{"compound": "rhombohedral antimony telluride iodide", "space_group": "R-3, No. 148", "method": "HSE06+D3", "volume [Å³ per atom]": 37.9, "measured": "SbTeI (C2/m): volume 34.63 Å³/atom (diffraction)"}